With GGA-PBEsol, we obtain for Ag5RhPt2 (space group P3m1, No. 156) (remark: doubtful) a largest spin moment on one atom of 0.155 μB. Calculations on MnHgS2 (space group P3m1) with HSE yield a largest spin moment on one atom of 4.544 μB. In experiments on Ca2MnWO6 (P21/c), the ordered moment is 4.91 μB (for Mn, 1.9 K, neutron powder diffraction). Calculations on Ca2MnWO6 (space group P21/c) with GGA-PBEsol yield a largest spin moment on one atom of 4.274 μB. Calculations on the (110) surface of NiWO4 (space group P2/c) (7.1 Å film) with LDA+U (remark: not the ground state) yield a largest spin moment on one atom of 1.686 μB. With LDA, we obtain for Cs2KRuH6 (space group Fm-3m, No. 225) (remark: doubtful: the result may have an error that comes from the set-up or the analysis) a largest spin moment on one atom of 0.588 μB. Calculations on Fe2TiO5 (space group C2/c) with r2SCAN+rVV10 yield a largest spin moment on one atom of 3.853 μB. With TASK, we obtain for O (space group P4_2/mnm, No. 136) (at 3 GPa) a largest spin moment on one atom of 0.840 μB. Calculations on Y substituting for Nb in fergusonite LaNbO4 (space group C2/c) (1 in 4) with r²SCAN (remark: doubtful) yield a largest spin moment on one atom of 0.661 μB. Calculations on neutral antisite manganese on the selenium sublattice in MnNiSe2O8 (space group P-3m1, No. 164) (36 atoms per supercell) with HSE (remark: not the ground state; doubtful) yield a largest spin moment on one atom of 4.626 μB. With LDA, we obtain for a neutral phosphorus vacancy in B6PAs3Sb2 (space group P3m1, No. 156) (48 atoms per supercell) (remark: doubtful: the cell, or its vacuum, may be too small for this result) a largest spin moment on one atom of 0.783 μB. With LDA, we obtain for cubic perovskite CsVF3 a largest spin moment on one atom of 2.677 μB. With GGA-PBEsol, we obtain for cubic perovskite TlNiF3 (+1% isotropic strain within the (110) plane) a largest spin moment on one atom of 1.558 μB, an energy relative to the unstrained cell of 1.167 meV/atom and a mean in-plane stress, positive in tension of 1.389 GPa.